Task: estimate the DFT (PBEsol) result for LaRhNiSnAs (P4/nmm) (remark: without LO-TO splitting).
Answer: highest Γ-point phonon frequency 246 1/cm

Task: estimate the rev-vdW-DF2 result for platinum diantimonide (Fm-3m) (remark: without LO-TO splitting).
Answer: highest Γ-point phonon frequency 136 1/cm
Experimentally, PtSb2 (Pa-3) has a highest zone-centre phonon of 202 cm⁻¹ (single crystal, 295 K, far-infrared reflectivity).

Q: What does r2SCAN meta-GGA give for ordered Ta0.5Nb0.5AsP (Cm) (remark: without LO-TO splitting)?
A: The highest Γ-point phonon frequency is 374 1/cm.

Q: What does SevenNet-l3i5+D3(BJ) (machine-learned potential) give for KLaNb2O6 (C2/m) (remark: without LO-TO splitting)?
A: The highest Γ-point phonon frequency is 796 1/cm.

Task: estimate the PET-OMat-S (machine-learned potential) result for Ta2WO6 (P42/mnm) (remark: doubtful: it relaxed to a cell whose proportions differ from the given one's by over 8%; without LO-TO splitting).
Answer: highest Γ-point phonon frequency 689 1/cm

Q: What does r2SCAN meta-GGA give for Al5P3As2 (C2) (remark: without LO-TO splitting)?
A: The highest Γ-point phonon frequency is 431 1/cm.

Task: estimate the rVV10 result for diindium pentatelluride (C2/m) (uniaxially strained by +2.25% along [010]) (remark: without LO-TO splitting).
Answer: highest Γ-point phonon frequency 181 1/cm

Q: What does r2SCAN meta-GGA give for potassium lutetium double tungstate (C2/c) (remark: without LO-TO splitting)?
A: The highest Γ-point phonon frequency is 941 1/cm.

Task: estimate the r2SCAN meta-GGA result for YSn2N3 (P-3m1) (remark: without LO-TO splitting).
Answer: highest Γ-point phonon frequency 513 1/cm

Q: What does r2SCAN meta-GGA give for BaMnGe (P4/nmm) (remark: doubtful: this method may have relaxed the cell to another structure than the given one; without LO-TO splitting)?
A: The highest Γ-point phonon frequency is 206 1/cm.

Q: What does DFT (PBEsol) give for double perovskite Cs2NaInF6 (remark: without LO-TO splitting)?
A: The highest Γ-point phonon frequency is 470 1/cm.

Task: estimate the DFT (PBEsol) result for Sc3Zr2TiCo6 (Cmmm) ((001) plane strained biaxially by +2.4%, remaining dimensions unchanged) (remark: without LO-TO splitting).
Answer: highest Γ-point phonon frequency 286 1/cm